DFT results

compound  symmetry  case  theory  remark  result  lab value
beta-MoB  -  -  r2SCAN  -  Δ_SC 0.65 meV; relative spread of the superconducting gap 56 %; London penetration length 36 nm; coherence length 130 nm; electronic specific heat coefficient γ including electron-phonon enhancement 3.2 mJ/(K² mol of formula units); spin-summed density of states at the Fermi energy 0.43 per eV per atom  MoB (phase not stated): Sommerfeld coefficient = 2.32 mJ/(mol K²)
triclinic Ni2P2Se3S3  P1, No. 1  -  r²SCAN+rVV10  -  heat capacity at constant volume (50 K) 55 J/(mol K); heat capacity at constant volume (100 K) 130 J/(mol K); heat capacity at constant volume (200 K) 195 J/(mol K); heat capacity at constant volume (298 K) 220 J/(mol K); heat capacity at constant volume (600 K) 241 J/(mol K); heat capacity at constant volume (1000 K) 246 J/(mol K)  -
ZnGe12Si16P3  P1  -  r2SCAN  -  energy above the convex hull 80 meV atom⁻¹; cohesive energy 4.13 eV/atom; electronic DOS g(E_F) 0.15 per eV per atom; bare Sommerfeld coefficient 11.2 mJ/(mol K²); calculated density 3.68 g/cc  -
a-Si–B–O–N (32.5 at.% Si, 1.7 at.% B, 62.5 at.% O and 3.3 at.% N)  -  -  r²SCAN+rVV10  a learned potential made the glass; the cells have voids  phonon contribution to the entropy at 300 K 1.62 k_B per atom; zero-point energy 107 meV atom⁻¹  -
hexagonal Mo2PtWS8  P-6m2, No. 187  -  PBEsol+DMFT  -  linear specific heat coefficient γ 8.26 mJ/(mol K²)  -
cubic ordered Hf0.5Zr0.5Mn2  F-43m, No. 216  -1% [110] uniaxial strain  PBEsol+DMFT  -  linear specific heat coefficient γ 25.974 mJ/(mol K²)  -
orthorhombic CuIrMg4La2  Amm2, No. 38  -  r2SCAN  -  energy above the convex hull 0.0 meV atom⁻¹; cohesive energy 3.56 eV/atom; electronic DOS g(E_F) 0.49 per eV per atom; bare Sommerfeld coefficient 9.28 mJ/(mol K²); calculated density 5.67 g/cc; spin-orbit-corrected formation energy per atom -0.335 eV/atom  -
tetragonal Zn2CaSr2  P4/mbm, No. 127  -  r2SCAN  -  energy above the convex hull 44 meV atom⁻¹; cohesive energy 1.87 eV/atom; electronic DOS g(E_F) 0.99 per eV per atom; bare Sommerfeld coefficient 11.70 mJ/(mol K²); calculated density 3.45 g/cc  -
tetragonal PtRh6Mo  P4/mmm, No. 123  -  r2SCAN  -  energy above the convex hull 36 meV atom⁻¹; cohesive energy 5.64 eV/atom; electronic DOS g(E_F) 1.03 per eV per atom; bare Sommerfeld coefficient 19.36 mJ/(mol K²); calculated density 13.38 g/cc; spin-orbit-corrected formation energy per atom -0.150 eV/atom  -
rhombohedral ZnPdCaBa  R3m, No. 160  -  r²SCAN+rVV10  -  energy above the convex hull 53 meV atom⁻¹; cohesive energy 3.07 eV/atom; electronic DOS g(E_F) 0.56 per eV per atom; bare Sommerfeld coefficient 5.32 mJ/(mol K²); calculated density 4.48 g/cc  -
Ba5Bi2O10  Cc  -  r2SCAN  -  heat capacity at constant volume (50 K) 117 J/(mol K); heat capacity at constant volume (100 K) 216 J/(mol K); heat capacity at constant volume (200 K) 320 J/(mol K); heat capacity at constant volume (298 K) 366 J/(mol K); heat capacity at constant volume (600 K) 406 J/(mol K); heat capacity at constant volume (1000 K) 418 J/(mol K)  -
cubic Ni3MgN  Pm-3m, No. 221  -  r2SCAN  -  energy above the convex hull 107 meV atom⁻¹; cohesive energy 4.29 eV/atom; electronic DOS g(E_F) 0.58 per eV per atom; bare Sommerfeld coefficient 6.85 mJ/(mol K²); calculated density 6.61 g/cc  -
cubic ordered Ga0.25Al0.75Sb  P-43m, No. 215  -  r²SCAN+rVV10  -  volume V at T = 300 K 29.19 Å³ per atom; density at 300 K 4.53 g/cc; bulk modulus without zero-point or thermal effects 57 GPa; incompressibility at 0 K 56 GPa; incompressibility at 300 K 56 GPa; C_p(300 K) 46.0 J/(mol K)  -
amorphous Sb48Ge16Te36  -  -  r²SCAN+rVV10  a learned potential made the glass  phonon contribution to the entropy at 300 K 5.75 k_B per atom; zero-point energy 19.2 meV atom⁻¹  -
tetragonal AlZnCuV  P4mm, No. 99  -  r2SCAN  -  cohesive energy 3.61 eV/atom; electronic DOS g(E_F) 0.28 per eV per atom; bare Sommerfeld coefficient 2.68 mJ/(mol K²); calculated density 6.40 g/cc  -
monoclinic Cr7Te8  C2/m, No. 12  -  r2SCAN  -  energy above the convex hull 6 meV atom⁻¹; cohesive energy 3.26 eV/atom; electronic DOS g(E_F) 0.33 per eV per atom; bare Sommerfeld coefficient 11.7 mJ/(mol K²); calculated density 6.28 g/cc; spin-orbit-corrected formation energy per atom -0.417 eV/atom  -
MnPdAs  P-62m  -  r2SCAN  -  heat capacity at constant volume (50 K) 32.1 J/(mol K); heat capacity at constant volume (100 K) 56.1 J/(mol K); heat capacity at constant volume (200 K) 69.0 J/(mol K); heat capacity at constant volume (298 K) 72.0 J/(mol K); heat capacity at constant volume (600 K) 74.1 J/(mol K); heat capacity at constant volume (1000 K) 74.7 J/(mol K)  -
CuGa2 with Fe substituted for 1 of the 7 Cu atoms and Sb for 7 of the 14 Ga atoms  -  -  r2SCAN  it fails the test of stability  excess volume relative to the pure elements -6.48 %; formation energy (E_form) 0.0550 eV/atom; ΔE vs. competing phases 0.22 eV/atom  -
Hf  Cmcm  -  r2SCAN  -  energy above the convex hull 47 meV atom⁻¹; cohesive energy 6.31 eV/atom; electronic DOS g(E_F) 0.94 per eV per atom; bare Sommerfeld coefficient 2.22 mJ/(mol K²); calculated density 13.36 g/cc; spin-orbit-corrected formation energy per atom 0.049 eV/atom  Hf (P63/mmc): cohesive energy = 619.2 kJ/mol, or 6.418 eV per atom (enthalpy of atomisation), Sommerfeld coefficient = 2.16 mJ/(mol K²) (normal state, critically selected value, low-temperature calorimetry); Hf (hex, P63/mmc): density = 13.1 g/cm³
Pd3Au  I4/mmm  -  PBEsol+DMFT  -  linear specific heat coefficient γ 16.912 mJ/(mol K²)  -
tetragonal MgY8S4  I4/m, No. 87  -  r²SCAN+rVV10  -  energy above the convex hull 55 meV atom⁻¹; cohesive energy 5.15 eV/atom; electronic DOS g(E_F) 0.61 per eV per atom; bare Sommerfeld coefficient 18.6 mJ/(mol K²); calculated density 4.30 g/cc  -
a-Hf–Al–O–N (22.7 at.% Hf, 18.6 at.% Al, 29.3 at.% O and 29.3 at.% N)  -  -  r²SCAN+rVV10  a learned potential made the glass  phonon contribution to the entropy at 300 K 2.10 k_B per atom; zero-point energy 77.9 meV atom⁻¹  -
tetragonal La4PbSe3  I4/mmm, No. 139  -  r²SCAN+rVV10  -  energy above the convex hull 1 meV atom⁻¹; cohesive energy 5.43 eV/atom; electronic DOS g(E_F) 0.41 per eV per atom; bare Sommerfeld coefficient 7.76 mJ/(mol K²); calculated density 6.86 g/cc; spin-orbit-corrected formation energy per atom -1.931 eV/atom  -
cubic PbAuNi2  Fm-3m, No. 225  -  PBEsol  -  softest optical mode frequency at q = 0 (negative if unstable) 116.6 cm^-1; isotropically averaged linear thermal expansion coefficient (TEC) at 300 K 18.38 10⁻⁶/K; Grüneisen parameter at 300 K 3.029; heat capacity at 300 K under constant pressure 103.72 J/(mol K); entropy S at T = 298.15 K 177.08 J/(mol K)  -
cubic perovskite VBaO3  -  -  PBEsol+DMFT  -  linear specific heat coefficient γ 8.775 mJ/(mol K²)  -
monoclinic CaSr4Ba7  C2/m, No. 12  -  r2SCAN  -  energy above the convex hull 11 meV atom⁻¹; cohesive energy 1.97 eV/atom; electronic DOS g(E_F) 0.88 per eV per atom; bare Sommerfeld coefficient 25.0 mJ/(mol K²); calculated density 3.08 g/cc  -
rhombohedral TiCe3K3Se8  R-3m, No. 166  -  r²SCAN+rVV10  -  energy above the convex hull 65 meV atom⁻¹; cohesive energy 4.64 eV/atom; electronic DOS g(E_F) 0.44 per eV per atom; bare Sommerfeld coefficient 15.6 mJ/(mol K²); calculated density 4.29 g/cc  -
orthorhombic NiCo3  Pmmn, No. 59  -  r2SCAN  -  energy above the convex hull 6 meV atom⁻¹; cohesive energy 4.72 eV/atom; electronic DOS g(E_F) 0.54 per eV per atom; bare Sommerfeld coefficient 5.12 mJ/(mol K²); calculated density 9.23 g/cc  -
tetragonal Al3CoPt2  P4/mmm, No. 123  +0.75% [110] uniaxial strain  PBEsol+DMFT  -  linear specific heat coefficient γ 11.622 mJ/(mol K²)  -
tetragonal Ni2La3B2N3  I4/mmm, No. 139  double counting: fixed, bands: pbesol, kelvin: 600  PBEsol+DMFT at 600 K with a fixed double counting, paramagnetic  -  DMFT bandgap E_g in the PM phase 0.0 eV; DFT+DMFT mass enhancement factor 1.09; γ_DMFT per f.u. 9.1 mJ/(mol K²); largest PM-state long-lived site magnetic moment along one axis calculated with DMFT 0.06 Bohr magnetons; largest equal-time local moment ⟨m_z²⟩^(1/2) from dynamical mean-field theory (DMFT) 1.02 Bohr magnetons  Ni2La3B2N3 (I4/mmm): band gap = 0 eV (a metal, no gap), Sommerfeld coefficient = 26 mJ/(mol K²) (roughly, with some nitrogen vacancies, from the low-temperature heat capacity, on a polycrystal)
hexagonal MnCsBr3  P63/mmc, No. 194  -  r²SCAN+U+rVV10  -  vibrational contribution to the entropy at 50 K 51.5 J/(mol K); vibrational contribution to the entropy at 100 K 113.5 J/(mol K); vibrational contribution to the entropy at 200 K 191.5 J/(mol K); vibrational contribution to the entropy at 298 K 240.0 J/(mol K); vibrational contribution to the entropy at 600 K 326.0 J/(mol K); vibrational contribution to the entropy at 1000 K 389.5 J/(mol K)  -
trigonal Cu8Ni3Co  P-3m1, No. 164  -  PBEsol+DMFT  -  linear specific heat coefficient γ 74.78 mJ/(mol K²)  -